r2SCAN predicts that Al$_5$Cu$_3$ in Pmm2, no. 25 has a cell volume per atom of 14.0 Å^3/atom. rVV10 gives HfS$_4$Se$_6$Ti$_4$ in P3m1, no. 156 a lowest ω$_{opt}$(Γ) (< 0 if imaginary) of 14.70 1/cm. r2SCAN predicts that Co$_2$MgP in Pnma, no. 62 has a Co 3d projected DOS at the Fermi level (states/eV per Co atom) of 0.51 and a P 3p projected DOS at the Fermi level (states/eV per P atom) of 0.11. r2SCAN+rVV10 gives Cs$_3$KMo$_2$S$_8$ in P$\bar{3}$m1, no. 164 a sulfur 3p band centre (filled states only, valence band top at zero) of -1.56 eV. HSE06+D3(BJ) predicts that Ge$_2$S$_7$Se$_3$Sn$_3$ in P3m1, no. 156 (in the unit cell of Ti$_2$Sn$_3$S$_7$Se$_3$) has a theoretical minimum direct energy gap of 1.451 eV. r2SCAN predicts that O$_9$P$_3$Ru in P2$_1$/c, no. 14 has a m$_e$* (4° from [100]) of 4.2 mₑ and an electron effective mass in a direction tilted 4 degrees from the perpendicular to the ab plane of 26 mₑ. r2SCAN predicts that IrMgO$_4$ in P2$_1$/c, no. 14 has a modulus of rigidity (G) of 79 GPa and a Young's modulus of 204 GPa. HSE06 predicts that the random-alloy phase of SnSe$_{1-x}$Te$_x$ (x = 0.5) in Pnma, no. 62 has a theoretical band gap with SOC of 0.83 eV and a theoretical smallest direct band-gap energy E$_g$,dir of 1.30 eV. r2SCAN+rVV10 gives C$_6$H$_8$Br$_2$HgN$_2$ in P$\bar{1}$, no. 2 an elastic tensor component C$_{24}$ of -3.1 GPa, an elastic tensor component C$_{25}$ of -0.5 GPa, an elastic tensor component C$_{26}$ of 2.7 GPa, an elastic tensor component C$_{34}$ of -0.6 GPa, an elastic tensor component C$_{35}$ of 2.7 GPa and an elastic tensor component C$_{36}$ of -0.2 GPa. r2SCAN predicts that potassium aluminate in Pna2$_1$, no. 33 has a cell volume per atom of 14.5 Å^3/atom. Measurements on KAlO2 (Pbca) find a volume of 14.35 Å³/atom (diffraction). r2SCAN gives Ti2NbSi in Cmcm an imaginary part of the dielectric constant due to interband transitions at 0.5 eV of 68, an imaginary part of the dielectric constant due to interband transitions at 0.75 eV of 54, an imaginary part of the dielectric constant due to interband transitions at 1 eV of 33, an imaginary part of the dielectric constant due to interband transitions at 1.25 eV of 33, an imaginary part of the dielectric constant due to interband transitions at 1.5 eV of 29 and an imaginary part of the dielectric constant due to interband transitions at 2 eV of 24. r2SCAN predicts that CPt$_2$Sc$_6$ in P2$_1$/c, no. 14 has a plasma frequency ω$_p$ of 1.70 eV, a Fermi velocity v$_F$ (rms) of 1.58 ×10⁵ m/s, an electrical resistivity times electron MFP of 29.1 ×10⁻¹⁶ Ω m², a lowest free-carrier plasma energy of 1.38 eV, a highest plasma frequency ω$_p$ in any direction of 1.89 eV and a ρλ product along the best axis of 23.6 ×10⁻¹⁶ Ω m². r2SCAN predicts that CaCuPt in Imma, no. 74 has an E$_{form}$ of -0.70 eV atom⁻¹. r2SCAN+U gives BaFe$_5$O$_{15}$Sr$_4$ in P4/mmm, no. 123 a bulk elastic modulus of 161 GPa. HSEsol predicts that LiCrGe2O6 in P21/c has an a-axis lattice constant of 9.445 Å, a unit cell dimension b of 8.659 Å, a unit-cell parameter c of 5.306 Å and a beta of 103.05 deg. Experimentally, it has a = 9.792, b = 8.715, c = 5.335 Å (monoclinic pyroxene, low-temperature, 2 K, neutron powder diffraction, on the paper's own axes). r2SCAN gives LaMg$_2$Zn in F$\bar{4}$3m, no. 216 an imaginary part of the dielectric constant due to interband transitions at 0.5 eV of 0.44, an imaginary part of the dielectric constant due to interband transitions at 0.75 eV of 7.7, an imaginary part of the dielectric constant due to interband transitions at 1 eV of 23, an imaginary part of the dielectric constant due to interband transitions at 1.25 eV of 27, an imaginary part of the dielectric constant due to interband transitions at 1.5 eV of 17 and an imaginary part of the dielectric constant due to interband transitions at 2 eV of 30. r2SCAN+U predicts that AmKMnO$_6$W in P2$_1$, no. 4 has a n(Am 5f) per atom summed over filled states of 6.2, an americium 5f band centre (filled states only, valence band top at zero) of -0.65 eV, a n(W 5d) per atom summed over filled states of 3.0, a tungsten 5d band centre (filled states only, valence band top at zero) of -5.86 eV, a n(O 2p) per atom summed over filled states of 4.9 and an oxygen 2p band centre (filled states only, valence band top at zero) of -3.97 eV. r2SCAN gives CNbTa$_3$ in C2/m, no. 12 an elastic tensor component C$_{44}$ of 104 GPa, an elastic tensor component C$_{55}$ of 66.4 GPa, an elastic tensor component C$_{66}$ of 70.9 GPa, an elastic tensor component C$_{15}$ of 26.7 GPa, an elastic tensor component C$_{25}$ of -5.7 GPa and an elastic tensor component C$_{35}$ of -17.8 GPa. r2SCAN+U gives TbFeO3 in Pnma a V$_{zz}$ at the Fe nucleus of 1.50 ×10²¹ V/m² and a Fe quadrupolar asymmetry parameter η$_Q$ of 0.60. r2SCAN+rVV10 predicts that CoS$_5$Ta$_2$ in Cmcm, no. 63 has a plasma frequency ω$_p$ of 0.54 eV, a Fermi velocity v$_F$ (rms) of 1.31 ×10⁵ m/s, an electrical resistivity times electron MFP of 246 ×10⁻¹⁶ Ω m², a lowest free-carrier plasma energy of 0.37 eV, a highest plasma frequency ω$_p$ in any direction of 0.76 eV and a ρλ product along the best axis of 134 ×10⁻¹⁶ Ω m². r2SCAN predicts that BaSr2CdTe4 in Cmmm has a conduction-band effective mass of 0.19 mₑ. HSE06 predicts that BeMg2ZnTe4 in P-42m has a hole effective mass m$_h$* harmonically averaged over directions of 0.367 mₑ, a G$_H$ of 19.94 GPa, a Hill-averaged Young's modulus of 52.05 GPa, a Γ-point frequency of the computational cell's topmost phonon branch of 411.0 1/cm, an energy of mixing ΔE$_{mix}$ (reference states: BeZn$_3$Te$_4$ and BeMg$_3$Te$_4$, both in space group P$\bar{4}$3m) of 9.208 meV per atom and a Poisson's ratio from the Hill-averaged bulk and shear moduli of 0.305. r2SCAN+rVV10 with HSE06 band edges predicts that Pnma LaYO3(100) on Ia-3 Mg3P2(110) has a valence band offset ΔE$_v$ (positive if lower in Mg$_3$P$_2$) of -1.94 eV and a conduction band offset ΔE$_c$ (positive if lower in Mg$_3$P$_2$) of 2.18 eV. r2SCAN predicts that Ca$_6$Ge$_2$O in P2$_1$/c, no. 14 has a shortest Ca–O distance of 2.40 Å and a shortest Ca–Ge distance of 3.00 Å. r2SCAN+SOC predicts that CaF$_8$Mg$_2$Sr in I$\bar{4}$, no. 82 has a magnitude of the valence-band spin splitting of 0.00 meV and a spin-splitting energy ΔE (CB) of 0.00 meV. r2SCAN gives GeSi$_2$Y$_5$ in I4/mcm, no. 140 a cell volume per atom of 24.5 Å^3/atom. r2SCAN gives La5Ag2Au5 in C2/m a plasma frequency ω$_p$ of 2.95 eV, a Fermi velocity v$_F$ (rms) of 3.72 ×10⁵ m/s, an electrical resistivity times electron MFP of 22.6 ×10⁻¹⁶ Ω m², a lowest free-carrier plasma energy of 2.23 eV, a highest plasma frequency ω$_p$ in any direction of 3.74 eV and a ρλ product along the best axis of 14.9 ×10⁻¹⁶ Ω m². HSE06 gives ClF in I4mm a theoretical smallest direct band-gap energy E$_g$,dir of 4.42 eV. r2SCAN gives BHf$_5$N$_4$ in I4/m, no. 87 an average Hf vibrational frequency ω$_{av}$ of 143 1/cm, an average B vibrational frequency ω$_{av}$ of 661 1/cm and an average N vibrational frequency ω$_{av}$ of 477 1/cm. r2SCAN predicts that CuGeSi$_3$Zr$_2$ in Cmcm, no. 63 has a CIELAB lightness of 78, a CIELAB red-green coordinate a* of -1, a CIELAB yellow-blue coordinate b* of 1 and a C* value in CIELAB color space of 2. LDA predicts that Ge$_4$SeTe$_3$ in Pm, no. 6 has an E$_{form}$ of -0.13 eV atom⁻¹. r2SCAN predicts that Ag$_5$AlMg$_2$ in Pbam, no. 55 has an absolute value of the nuclear quadrupole coupling constant of aluminum of 2.80 MHz and an Al NQR frequency ν$_{NQR}$ (highest line) of 0.753 MHz.